Computed values

HfV3Ga2C2 (P3m1) / PBEsol / formation energy: -0.6 eV atom⁻¹
GaSb (Fm-3m) / PET-OMAD-S (machine-learned potential) / formation energy: 0.0 eV atom⁻¹; vs experiment: GaSb (F-43m): formation enthalpy -41.9 kJ/mol